What is the ionization potential of yttrium (Y)? It is 6.22 eV. The ionization potential of zirconium (Zr) is 6.63 eV.